Computed values

Cs3F6Mn in I4/mmm, tetragonal by r²SCAN+U -> energy above hull 16 meV/atom, density 4.44 g/cm³
Au2Ti in I4/mmm, tetragonal, uniaxially strained by +1.6% along [100] by MACE-MPA-0 (machine-learned potential) -> volume 17 Å³ per atom; vs observed: unstrained Au2Ti (I4/mmm): volume = 16.74 Å³/atom (diffraction)
N2Tm3 in P-3m1, trigonal, (0001) facet by r²SCAN+D4 -> surface energy 1.4 J/m²
Au2InZn8 in C2/m, monoclinic by r2SCAN meta-GGA -> states at the Fermi level 0.24 per eV per atom
Cr2MnSe6 in C2/m, monoclinic by r²SCAN+SOC -> spin magnetisation 0.48 T
PtYZn in Pnma, orthorhombic by r2SCAN meta-GGA -> bulk modulus 113 GPa
CaCoF6Li in C2/c, monoclinic by r²SCAN+U -> nearest neighbours (Co–F) 1.90 Å, nearest neighbours (Li–F) 1.98 Å, nearest neighbours (Ca–F) 2.26 Å
LaHfCu2 in P4/mmm by DFT (PBEsol) -> volume 19 Å³ per atom
Br2GdLaO2 in P4mm, tetragonal by r²SCAN+rVV10 -> electron effective mass 46.00 electron masses
AgAlS2 in Pna21, orthorhombic by r2SCAN meta-GGA -> bulk over shear modulus 3.29, longitudinal sound speed 5.01 km/s, transverse sound speed 2.33 km/s, mean sound speed 2.62 km/s, Debye temperature 282 K, minimum lattice thermal conductivity 0.70 W/(m K)
SrMg3SiN4 in I41/a by r²SCAN+SOC -> valence spin splitting 0.00 meV, valence spin splitting coefficient α 0.00 eV Å, conduction spin splitting 0.00 meV, conduction spin splitting coefficient α 0.00 eV Å
MgMnFeO4 in P4122 by r²SCAN+U -> site moments (Mn) -3.28 μB, site moments (Fe) 3.77 μB
CeP12Ru4 in Im-3, cubic by r2SCAN meta-GGA -> volume 15 Å³ per atom
NaCdVCl6 in P-31c by r²SCAN+U+rVV10 shifted to the HSE06 gap -> onset of direct absorption at 1 per μm 3.10 eV, computed onset above band gap 0.12 eV, onset of direct absorption at 10 per μm 5.47 eV, direct absorption at 589 nm 0.00 per μm, efficiency of an ideal solar cell 0.5 μm thick by direct absorption 1.6 %
C7H14ClNS2Sn in P-1, triclinic by r²SCAN+rVV10 -> field gradient Vzz (N) -6.72 ×10²¹ V/m², field gradient's asymmetry (N) 0.03, quadrupole coupling size (N) 3.32 MHz, highest NQR line (N) 2.51 MHz, field gradient Vzz (Sn) -38.2 ×10²¹ V/m², field gradient's asymmetry (Sn) 0.40
BeTe2Zn in Pmn21, orthorhombic, interstitial beryllium by r²SCAN+rVV10 with HSE06 band edges -> zero phonon line (electron capture at charge +2) 1.33 eV, relaxation energy (electron capture at charge +2) 0.30 eV, emission peak if radiative (electron capture at charge +2) 1.03 eV, emission width at 300 K (electron capture at charge +2) 0.29 eV